DFT results

Pb3Bi(PO4)3 (Cc), on the r2SCAN structure | LC-ωPBE | computed least direct gap: 10.26 eV
Fe5 Si3 (P63/mcm) | r2SCAN | permittivity at 633 nm (ε2): 20
O1 Sn1 Ti2 (P63/mmc) | AM05 | volume: 14.3 Å³ per atom
Si(001) contacted by Lu5Si3, with Er segregated at the interface | r2SCAN with HSE06 band edges (remark: this method failed its lab check; 4f levels left out) | electron barrier: 0.16 eV | hole barrier: 0.96 eV
Bi2 C1 Sb1 Sc5 (P4/mmm) | r2SCAN | elastic constant (C11): 155 GPa | elastic constant (C12): 31.2 GPa | elastic constant (C13): 33.2 GPa | elastic constant (C33): 178 GPa | elastic constant (C44): 25.3 GPa | elastic constant (C66): 54.6 GPa
CaAg3Zn2 (Cmcm) | r2SCAN | resistivity times mean free path along worst axis: 24.5 ×10⁻¹⁶ Ω m²
BaZnInGa2 (Imm2) | LDA | density of states within about 0.2 eV of the Fermi level: 0.355 states/eV per atom
Ca2 N1 P1 Sr1 (P4/mmm) | r2SCAN shifted to the HSE06 gap | refractive index at long wavelengths: 2.64 | electronic permittivity: 6.97 | refractive index at 589 nm: 2.95 | birefringence at long wavelengths: 0.141 | birefringence at 589 nm: 0.069 | onset of direct absorption at 1 per μm: 1.27 eV
Cr4GeSe8 (F-43m) | r2SCAN (remark: the magnetic order is undecided) | largest atomic moment: 2.88 μB | magnetisation: 0.47 T | size of the spin polarisation at Fermi level: 83 % | lead of parallel spins over the best other order: -1 meV per magnetic atom
Si4 Sr2 Y1 Zn4 (Immm) | r2SCAN | mean Bader charge (Sr): 1.35 e | mean Bader charge (Y): 1.66 e | mean Bader charge (Zn): -0.18 e | mean Bader charge (Si): -0.91 e
Fe2 Pt9 Zn1 (P4/mmm) | r2SCAN | elastic constant (C11): 336 GPa | elastic constant (C12): 199 GPa | elastic constant (C13): 201 GPa | elastic constant (C33): 333 GPa | elastic constant (C44): 113 GPa | elastic constant (C66): 117 GPa
Fe1 Mn2 Si1 (F-43m) | r2SCAN | volume: 11.3 Å³ per atom
Ba1 Nb2 O8 Pb2 (R3m) | OFR2 | energy of formation: -2.34 eV per atom
BP (P63mc) | r2SCAN | electronic permittivity by r2SCAN: 8.83 [expt.: BP (zincblende, F-43m): electronic permittivity 8.6]
Ge2 Ni1 Y1 (Amm2) | PBEsol | lowest optical phonon at the zone centre (negative if imaginary): 22.82 cm⁻¹
Cl (Cmce) | HSE06+D3 | volume: 31.6 Å³ per atom [expt.: volume 29.12 Å³/atom (160 K, diffraction)]